Crystal; Space group; Case; Functional; Remark; Result; observed
ScAl3 (110) [Pm-3m]/HfO2 (110) [Fm-3m] stack; -; -; r²SCAN+rVV10; this method failed a lab check: work of separation; W_sep 1.60 J m⁻²; -
CuZr2O5; P21/c; -; r²SCAN; -; magnetic moment 0.00 μB/atom; -
InYTeSe; R3m; -; r²SCAN+rVV10 and r²SCAN; signs depend on the cell's orientation; "piezoelectric charge constant (d15) 26.2 pC/N; piezoelectric charge constant (d22) -1.7 pC/N; piezoelectric charge constant (d31) 10.0 pC/N; piezoelectric charge constant (d33) 10.1 pC/N"; -
Cu3Al3Si5P8Se4; I-4; -; a search for surface states (r²SCAN); -; "computed part of the energy gap E_g taken up by surface states 0.00 eV; computed extent of occupied surface states into the band gap 0.00 eV; computed intrusion of empty surface bands into the bulk gap 0.00 eV"; -
Ru2Ge3; Pbcn; Si substitutional on Ge (Si_Ge), 8d site (0.17, 0.07, 0.59), growth conditions most favorable to the defect; r²SCAN with HSE06 band edges; -; ΔH_f (E_F = E_VBM + E_g/2) 0.04 eV; -
NaTlGa2Te3; C2/m; -; r²SCAN+rVV10; -; bulk elastic modulus 27 GPa; -
SrSi/Si (111) interface, with segregated Li; -; -; r²SCAN with HSE06 band edges; this method failed its lab check; "φ_Bn 0.72 eV; φ_Bp 0.40 eV"; -
TaLiSiO5; C2/c; -; r²SCAN; -; magnetic moment 0.00 μB/atom; -
Nb3Tl2Br9; C2/m; -; r²SCAN+rVV10; -; "average on-site IFC (Tl) 25 N/m; average on-site IFC (Nb) 254 N/m; average on-site IFC (Br) 84 N/m"; -
tungsten(III) chloride; P1; temperature: 300 K; r²SCAN+U+rVV10; -; "size of cubic forces relative to harmonic forces in per cent for classical thermal motion 16; percentage contribution of four-phonon processes to the scattering of heat-carrying phonons 14; wave-like tunneling share of κ_L in percent 9"; -
Sc2MnRb2S6; C2/m; -; r²SCAN; -; "fully spin-polarised energy range at the top of the valence band 0.07 eV; conduction band edge splitting ΔE_c between spin channels 0.59 eV"; -
Al3Cu3Ru; R3m; +2% uniaxial deformation along [11-20], cell otherwise fixed; HSE06; -; computed E_gap 0.00 eV; -
Mn2FeNi; Pmm2; at 2 GPa; r²SCAN; -; lowest q = 0 optical phonon frequency ν_opt (minus sign if imaginary) 147.1 cm⁻¹; -
orthorhombic lithium copper vanadate; -; -; r²SCAN+U, with HSE06's ε∞; -; static dielectric constant κ 12.0; static permittivity = 7.4 (single crystal, along a, 2 K, linear background of quasi-static polarisation loops)
PbSi5Ge6; C222; -; r²SCAN; -; average electron effective mass 0.27 m_e; -
C6H5Cl2NO; P21/c; -; r²SCAN+rVV10; -; "electron effective mass along b 1.5 m_e; effective mass of electrons at an angle of 19° to [101] 1.8 m_e"; -
In2Li2Te3Se; C2; -; r²SCAN+rVV10; -; energy separation ΔE to the next valence band 0.13 eV; -
YbCmV2O8; I-4m2; -; r²SCAN; -; "in-plane (ab) hole effective mass 16 m_e; c-axis hole effective mass 6.4 m_e"; -
Mn4LaSi2; P42/mnm; -; r²SCAN; -; heat of formation -0.44 eV per atom; -
PbFCl-type NdSF; -; temperature: 600 K; r²SCAN; -; "frequency below which phonons contribute 50% of κ_L 68 cm⁻¹; frequency below which phonons contribute 90% of κ_L 174 cm⁻¹"; -
PdAs2; Pnnm; -; r²SCAN; -; heat of formation -0.32 eV per atom; -
WCeO5; C2/c; -; r²SCAN shifted to the HSE06 gap; -; "n (E ∥ c, λ = 589 nm) 2.33; refractive index along the b axis at 589 nm 2.42; n(589 nm) for E ⊥ bc 2.72"; -
Nb2Ba4O9; P63/m; electrons in the conduction band; HSE06 + spin-orbit coupling; -; "900 K Seebeck coefficient when doped to 1e+18 carriers per cubic centimeter -732 uV/K; 900 K Seebeck coefficient when doped to 1e+19 carriers per cubic centimeter -534 uV/K; 900 K Seebeck coefficient when doped to 1e+20 carriers per cubic centimeter -337 uV/K; 900 K Seebeck coefficient when doped to 1e+21 carriers per cubic centimeter -147 uV/K"; -
Ga3VTi2; Immm; -; r²SCAN; -; heat of formation -0.40 eV per atom; -
K2SiF6 (111) [Fm-3m]/InSe (0001) [P63/mmc] interface; -; -; r²SCAN+rVV10 with HSE06 band edges; -; "valence-band offset (K2SiF6 minus InSe) -3.81 eV; conduction-band offset (K2SiF6 minus InSe) 5.27 eV"; -
SnGe2As3; C2/m; temperature: 300 K; r²SCAN+rVV10; -; "frequency below which phonons contribute 50% of κ_L 44 cm⁻¹; frequency below which phonons contribute 90% of κ_L 95 cm⁻¹"; -
ZnAu2CaSr; Imm2; -; HSE06; -; lowest q = 0 optical phonon frequency ν_opt (minus sign if imaginary) 54.83 cm⁻¹; -
GeSi3; Pmmn; +3% isotropic strain within the (001) plane; MN12-SX; -; computed E_gap 0.58 eV; -
rock salt cesium hydride; -; -; r²SCAN+rVV10; -; "elastic constant C11 28.7 GPa; elastic constant C12 1.5 GPa; elastic constant C44 4.1 GPa"; -
Al4Ga4TeSe7; P3m1; (0001)-plane biaxial strain: +1.5%, cell clamped out of plane; HSE06+D3(BJ); -; computed direct band gap 1.807 eV; -
Na(H3PO4)(HSO4); P21; -; r²SCAN+rVV10; -; "modulus of elasticity in shear 14.7 GPa; E-modulus 38.0 GPa; Poisson ratio (ν) 0.29; ρ 2.36 g cm⁻³; bulk modulus (K) 29.1 GPa; universal anisotropy index (5G_V/G_R + K_V/K_R − 6) 1.7"; -
Ti3Al (10-10) [P63/mmc]/HoN (100) [Fm-3m] stack; -; -; r²SCAN+rVV10; -; "minimum distance across the interface d_min 1.95 Å; interfacial dipole energy 0.800 eV"; -